crystal, space group, case, method, remark, result, experimental value
MoAs2Te2, P3m1, -, DFT-r2SCAN, -, computed E_gap 0.96 eV, -
Zr3Cd2, I4/mmm, -, PBEsol with the coupling to phonons, -, electronic specific heat coefficient γ 14.64 mJ/(mol K²), -
KAu4In4, I4/m, -, DFT-r2SCAN, -, E_form -0.31 eV/atom, -
ZrO2, P42/nmc, at 7.5 GPa, rigid-ion Morse (force field), doubtful: this method may have relaxed the cell to another structure than the given one, volume 10.8 Å³ per atom, ZrO2 (P42/nmc) at ambient pressure: volume 11.13 Å³/atom (diffraction)
LaZn2, P6/mmm, -, DFT-r2SCAN, -, volume 22.9 Å³ per atom, LaZn2 (Imma): volume 23.00 Å³/atom (diffraction)
cubic perovskite CsMgCl3, -, -, DD-r2SCANH with spin-orbit coupling, -, "smallest vertical gap relative to the band gap Eg, both from DD-r2SCANH 0.17 eV", -
K2RuBr6, C2/m, -, r2SCAN+rVV10, -, ρ_calc 4.14 g/cm^3; decomposition energy (negative if stable) -59 meV per atom; energy of cohesion 3.07 eV/atom, -
alpha-NaCoO2, -, -, DFT-r2SCAN, -, ρ_calc 5.10 g/cm^3; decomposition energy (negative if stable) -52 meV per atom; energy of cohesion 4.46 eV/atom, -
ZrNbZn4, F-43m, -, DFT-PBEsol, -, net magnetization 0.10 μB per atom, -
"AlAs:Mg ([Mg] = 1.2×10¹⁶ cm⁻³, ε = +0.44%)", -, -, VASP (PBEsol), -, binding energy 75.0 meV; RMS radius 1.74 nm; T_freeze-out 158 K, -
CsSnN, F-43m, -, vdW-DF3-opt2, -, net magnetization 0.00 μB per atom, -
HfZr2Se6, -, "P substituting for Se in a sheet, 1 in 24", RPBE, -, electron work function 5.48 eV, -
Ca2Al2O5, Ima2, -, DFT-r2SCAN, -, volume 11.3 Å³ per atom, -
rock-salt CaSe, -, (001) plane strained biaxially by -1%, PET-MAD-S 1.6 (machine-learned potential), -, E_strained − E_unstrained 2.121 meV per atom; average in-plane stress (tensile positive) -1.330 GPa, -
Mo3Ag, Pm-3n, -, DFT-PBE, -, DOS near EF (about ±0.2 eV) 0.782 states/eV per atom, -
AgAuIn2O4, P-6m2, "(11-20) surface plane, 6.6 Å thick layer", PBE+D3, -, DOS near EF (about ±0.2 eV) 0.073 states/eV per atom, -
YRhSe3, Cmcm, -, DFT-r2SCAN, -, E_form -1.30 eV/atom, -
CsBaSb, P6_3/mmc, -, DFT-r2SCAN, -, hole effective mass in the lightest direction 0.13 m_0; hole effective mass in the heaviest direction 0.36 m_0; valence-band DOS effective mass 0.23 m_0; vertical energy spacing from the valence band edge to the next band below 0.90 eV; minimum splitting between the top two valence bands near the VBM 0.78 eV; energy separation between the VBM and the opposite-spin valence band edge 0.00 eV, -
NpCoSi, Pnma, -, DFT-r2SCAN, the magnetic order is undecided, net magnetization 0.98 μB per atom, -
Na2AlSi, P4/nmm, -, DFT-r2SCAN, -, E_form -0.08 eV/atom, -
IrP, Pnma, -, DFT-r2SCAN, -, computed E_gap 0.00 eV, -
LaNi3Rh2, Cmmm, -, "phonons alone in PBEsol, at 300 K", -, 300 K mean free path of conduction electrons 4.1 nm, -
BaCu2Sn2, C2/m, -, "r2SCAN, from the optical spectrum", -, intraband plasma frequency 3.97 eV, -
Mg3CdS4, R-3m, -, DFT-HSE06, -, E_form -1.34 eV/atom, -